Calculated properties

Q: What does r²SCAN+rVV10 give for MgBi<sub>2</sub> (space group #129)?
A: The nearest neighbours (Mg–Bi) is 2.86 Å.

Task: estimate the r2SCAN meta-GGA result for the (010) BaMg<sub>2</sub>Ti<sub>2</sub>O<sub>7</sub> surface (space group #44) (top layer TiO<sub>2</sub>, then BaO, from the bulk band edges).
Answer: surface ionization energy 6.41 eV

Q: What does GGA-PBEsol give for Rb2In2(Te4O10)(TeO3)2 (space group P-1)?
A: The calculated band gap is 2.94 eV.

Task: estimate the r²SCANh result for spinel magnesium chromite.
Answer: calculated least direct gap 4.20 eV
In the lab, MgCr2O4 (Fd-3m) shows a band gap of 3.1 eV (nanostructure).